r²SCAN run on amorphous AlN, Mo on Al's site, mean over sites, Fermi level at the valence band's top, against bcc Mo and fcc Al (remark: the same calculation in HSE06 failed its lab check in oxides; a learned potential made the glass) finished: formation energy in charge state +3 = 1.89 eV, formation energy in charge state +2 = 1.74 eV, formation energy in charge state +1 = 2.38 eV, formation energy in charge state 0 = 3.95 eV, formation energy in charge state -1 = 6.17 eV
r²SCAN run on rhombohedral PtTi2N (R-3m) (remark: doubtful) finished: ħω_p,c = 2.286 eV
r²SCAN run on orthorhombic MgSrF4 (Cmcm), (0 1 0)-oriented surface, 2 F termination above Sr, from the bulk band edges finished: surface ionization potential = 9.25 eV
r²SCAN run on Sm2TiO5 (Pnma) finished: conduction-band effective mass along b = 1.6 m0, electron effective mass along c = 1.9 m0
r2SCAN with hybrid band edges run on film of P0.7Si0.3O2.35 on 4H-SiC (remark: a learned potential made the glass) finished: valence-band offset ΔE_v (hole barrier) = 1.808 eV
r2SCAN+rVV10 run on monoclinic GaBeKCl4 (P21/m) finished: convex hull distance ΔE_hull = 65 meV/atom, cohesive energy per atom = 3.51 eV atom⁻¹, theoretical density = 2.51 g/cc
PET-OMat-S (machine-learned potential) run on monoclinic CdTl2Te2 (P21/m) (remark: without LO-TO splitting) finished: highest phonon wavenumber at q = 0 (without LO–TO splitting) = 145 cm^-1
GGA-PBE run on orthorhombic NiTa2S5 (Cmcm) finished: unit-cell edge length a = 3.427 Å, lattice constant b = 13.925 Å, c-axis lattice parameter = 15.198 Å [observed: a = 3.415, b = 12.146, c = 15.097 Å (orthorhombic, earlier experimental structure determination, on the paper's own axes)]